Task: estimate the HSE06 hybrid DFT result for GdBiO3 (#148).
Answer: calculated E_g^dir 3.89 eV
As measured, GdBiO3 (fluorite-type cubic, Fm-3m) has a band gap of 2.25 eV (powder, UV-Vis diffuse reflectance).

Task: estimate the GGA-PBEsol result for AgCuSb2 (#164).
Answer: bulk resistivity at room temperature 15.5 micro-ohm cm

Q: What does r2SCAN meta-GGA give for CaScO3 (Pnma)?
A: The ΔE_f is -3.04 eV atom⁻¹.

Task: estimate the r2SCAN meta-GGA result for MgZnO2 (P3m1) (+4.5% uniaxial strain along [0001]).
Answer: mean atomic volume 12.0 Å³ per atom